crystal	space group	case	theory	remark	result	experiment
fluorine interstitial defect at the interface of SiO2 with silicon (111), abrupt model	-	1.95 × 10¹⁴ atoms per square centimeter	r2SCAN	another sort of site lies lower; an idealized interface; this method failed its lab check	solute segregation energy ΔE_seg referenced to a bulk-like site in Si -1.33 eV	-
C16H14O10	P-1	-	r2SCAN+rVV10	-	average QTAIM atomic volume of C 8.8 Å^3; average QTAIM atomic volume of H 3.2 Å^3; average QTAIM atomic volume of O 16.5 Å^3	-
rhombohedral S	R-3	at 1.5 GPa	HSE06+D3	-	unit-cell parameter a 10.57 Å; lattice parameter c 4.160 Å; ρ_calc 2.382 g/cm³; nearest-neighbor distance averaged over all atoms 2.041 Å; shortest S nearest-neighbour distance 2.041 Å; longest S–neighbour distance in the first coordination sphere 2.041 Å	S (epsilon rhombohedral (S6 rings), R-3) at ambient pressure: density 2.14 g/cm³; S (rhombohedral S6 (cyclo-S6), R-3) at ambient pressure: a = 10.766, c = 4.225 Å (single crystal, 183 K, X-ray diffraction)
LaPtIn	P-62m	-	r2SCAN	-	Drude plasma frequency 3.2 eV; Fermi-surface rms of the electron group velocity 0.35 ×10⁶ m/s; D(E_F) including both spins 0.79 per eV per atom; electron-phonon coupling strength 0.59; λ_tr 0.61; energy below which phonons contribute 50% of the transport coupling constant λ_tr 9.6 meV	-
Li3VO4·6H2O	R3	-	r2SCAN	-	ΔE_hull 5 meV per atom; cohesive energy per atom 4.04 eV atom⁻¹; ρ_calc 1.76 g/cm³	-
PbTi4(PO4)6	R-3	-	HSE06	-	calculated energy band gap 4.55 eV	-
Ba2Ir3SbO12	C2	-	r2SCAN	-	net spin moment 0.00 μB per atom	-
Cd2SnGeP4	I-4	(100) plane strained biaxially by +1.2%	HSE06	-	calculated minimum direct band gap 1.355 eV; energy relative to the unstrained structure 2.115 meV per atom; average in-plane stress (tensile positive) 1.165 GPa	-
MgAl2Se4	I-42m	-	SCAN	-	calculated energy band gap 2.65 eV	-
Zn6SeS5	P31m	-	r2SCAN+D3(BJ)	-	mean atomic volume 19.8 Å³/atom	-
MnFe5Ga6	Immm	-	PBEsol	not the ground state	mean atomic volume 12.2 Å³/atom	-
Sr2MgZn5	Cmcm	-	r2SCAN	-	R(450 nm) 57 %; R(550 nm) 67 %; R(633 nm) 71 %; R(650 nm) 71 %	-
PbTi3O7	P21/m	-	r2SCAN	-	high-frequency dielectric constant 5.94; ionic dielectric constant 43.8; refractive index 2.44; birefringence 0.088; electronic zero-frequency reflectivity R(0) 0.175; α_e 19.9 Å³ per formula unit	-
URh2Ge2(001)	I4/mmm	outermost layer a half-occupied layer of U, subsurface Ge	r2SCAN	-	local magnetic moment of the topmost U atoms 2.50 μ_B	-
Zr3SiO8	I-42m	native O interstitial	r2SCAN with HSE06 band edges	-	number of unpaired electrons (q = +1) 1; number of unpaired electrons (q = 0) 0.00; number of unpaired electrons (q = -2) 0.00	-
Ho4Ir7Ge6	Im-3m	-	r2SCAN	-	C_abs/V of a small sphere in water (400–700 nm) 7.9 μm²/μm³; C_abs/V of a small sphere in water (700–1350 nm) 2.9 μm²/μm³	-
MgGaGe	R-3m	-	r2SCAN	-	occupation n_4s per Ga atom 1.4; barycentre of the filled part of the Ga 4s band referenced to the Fermi energy -5.89 eV; occupation n_4p per Ga atom 1.9; barycentre of the filled part of the Ga 4p band referenced to the Fermi energy -4.52 eV; occupation n_4s per Ge atom 1.5; barycentre of the filled part of the Ge 4s band referenced to the Fermi energy -8.97 eV	-
BaSrZn2O2S2	P3m1	-	r2SCAN	-	ε(0) 11.0	-
FeNi6Zn2	P-62m	-	r2SCAN with spin–orbit coupling	-	spin-only saturation magnetization μ₀M_s 0.62 T	-
CoNi2Pd6	Fmmm	-	r2SCAN with spin–orbit coupling	-	m_orb(Co) for M ∥ a 0.083 μ_B; m_orb(Ni) for M ∥ a 0.075 μ_B	-
Ba4Al5(0001)	P63/mmc	outermost layer Ba, subsurface Al	r2SCAN	-	displacement of surface barium atoms away from the middle of the slab -0.11 Å	-
Gd2Pd2O7	Fd-3m	-	r2SCAN	-	net spin moment 0.00 μB per atom	-
fcc Ir	Fm-3m	-0.8% biaxial strain in the (111) plane	vdW-DF2	-	mean atomic volume 15.7 Å³/atom	unstrained Ir (Fm-3m): volume 14.15 Å³/atom (diffraction)
BaCu4Sb2	R-3m	-	PET-MAD-S 1.6 (machine-learned potential)	-	lowest zone-center optical phonon frequency (negative if imaginary) 10.60 cm⁻¹	-